Simulation summary

[DFT-r2SCAN] W₂AuTmO₈ (P2/c): density ρ = 9.30 g/cm3, ΔE vs. competing phases = 119 meV/atom
[r²SCAN+rVV10] PbGe₂Si₇ (R3m): average DOS within approximately ±0.2 eV of the Fermi level = 0.097 states/eV per atom
[r²SCAN+rVV10] Sb4Se3S3 (P21/m), 121Sb Mössbauer spectrum: average Mössbauer isomer shift (IS) referenced to InSb = -6.03 mm/s
[DFT-r2SCAN] Cr₂EuCsO₈ (P-3m1): CBM effective mass = 16.00 m_e
[r²SCAN+rVV10] BiGaSe (P3m1): average Bader charge of Bi = 0.04 e, average Bader charge of Ga = 0.73 e, average Bader charge of Se = -0.77 e
[r²SCAN+rVV10] ThTe₃ (P2₁/m): first moment of the normalized thorium partial phonon density of states = 97 cm^-1, first moment of the normalized tellurium partial phonon density of states = 97 cm^-1
[PET-MAD-S 1.6 (machine-learned potential)] FrKI2 (R-3m): G_VRH = 4.59 GPa, modulus of elasticity (Hill average) = 11.85 GPa, C11 = 13.26 GPa, C12 = 5.16 GPa, C13 = 8.10 GPa, C33 = 18.66 GPa
[DFT-r2SCAN] Al₂CaSr₂P₄ (C2/m): first moment of the normalized strontium partial phonon density of states = 102 cm^-1, first moment of the normalized calcium partial phonon density of states = 191 cm^-1, first moment of the normalized aluminum partial phonon density of states = 287 cm^-1, first moment of the normalized phosphorus partial phonon density of states = 245 cm^-1
[DFT-r2SCAN] BePb₅S₃Se₃ (P3m1): CBM effective mass = 0.57 m_e
[DFT-r2SCAN] Cs2Rb2PuO6 (C2/m): valence-band hole effective mass at an angle of 12° to the reciprocal axis c* = 2.9 m_e, effective hole mass parallel to b = 3.9 m_e, hole effective mass at 12 degrees from the crystallographic a direction = 7.2 m_e
[PET-OMAD-S (machine-learned potential)] Zn₇CdS₆Se₂ (P3m1): E_f = -0.75 eV/atom
[DFT-r2SCAN] Si-site Te at the interface of TiSi₂(010) (C54 structure) with silicon (001), at a coverage of 0.67 × 10¹⁴ atoms cm⁻² (remark: a nearly equal site gives another shift; the contact is strongly strained; an idealized interface; this method failed its lab check): segregation energy from bulk Si = -2.04 eV, dopant segregation energy, C54 TiSi₂ bulk to interface = -0.68 eV
[r²SCAN+rVV10] Ba₄AsSe₂I (P2/m): electron m* (∥ b) = 0.30 m_e, [101]-direction electron mass = 0.31 m_e, [10−1]-direction electron mass = 1.8 m_e
[DFT-r2SCAN] YCrO3 (Pnma): incompressibility = 208 GPa; vs lab value: bulk modulus 208.4 GPa (synchrotron powder diffraction to 60 GPa)
[DFT-r2SCAN] B2 CdAg, biaxially strained by +1.5% in the (001) plane (remark: doubtful): E_strain = 1.730 meV/atom
[DFT-r2SCAN] TcLi₂O₄ (I-42d): first-neighbor distance r(Tc–O) = 1.77 Å, first-neighbor distance r(Li–O) = 1.96 Å
[DFT-r2SCAN] MgSc2SnO6 (R3): energy separation between the two highest valence bands = 0.00 eV
[DFT-r2SCAN] Al₈Ni (I4/mmm): E_f = -0.10 eV/atom
[DFT-r2SCAN] Ba2SrAl2N4 (Pnma): mean atomic volume = 17.1 Å^3/atom
[DFT-HSE06] CaBi4Cu3O12 (Im-3): calculated electronic band gap = 0.00 eV
[r²SCAN + SOC] Rb2K3NaCl6 (C2/m): valence-band spin splitting = 0.00 meV, spin-splitting parameter α of the valence band = 0.00 eV Å, magnitude of the conduction-band spin splitting = 0.00 meV, spin-splitting parameter α of the conduction band = 0.00 eV Å
[DFT-r2SCAN] TaAg₃Ca₂O₆ (C2/m): CBM effective mass = 0.54 m_e
[r²SCAN+rVV10 with HSE06 band edges] InAsS3 (Cmc21), S on In's site, in the growth that favours it most (remark: further charges may be stable): defect formation enthalpy with the Fermi energy at midgap = 1.09 eV
[HISS] Pt₂YCa, (110) thin film, film thickness ~10 Å, plane indexed on the ordered lattice, Ba replacing the outermost Ca atoms: electron work function = 2.56 eV